Calculated properties

Task: estimate the PBEsol+DMFT result for Mn2Fe3Pd2 (I4mm) (on the lattice of Mn2Fe3Ni2).
Answer: Sommerfeld constant 49.728 mJ/(mol K²)

Experimentally, Na2O2 (P-62m) has a linear thermal expansion coefficient of 29.9 10⁻⁶/K (295 to 673 K, variable-temperature powder diffraction) and a heat capacity of 89.24 J/(mol K) (298 K). Experimentally, Na2O2 (hexagonal, P-62m) has a standard entropy of 94.8 J/(mol K) (298 K).
Task: estimate the DFT-PBEsol result for disodium peroxide (Immm, no. 71).
Answer: softest optical mode frequency at q = 0 (negative if unstable) 192.5 1/cm, αV/3 (300 K) 27.78 10⁻⁶/K, Grüneisen constant γ at 300 K 1.495, isobaric heat capacity Cp at T = 300 K 2.657 k_B per atom and entropy (298.15 K) 2.875 k_B per atom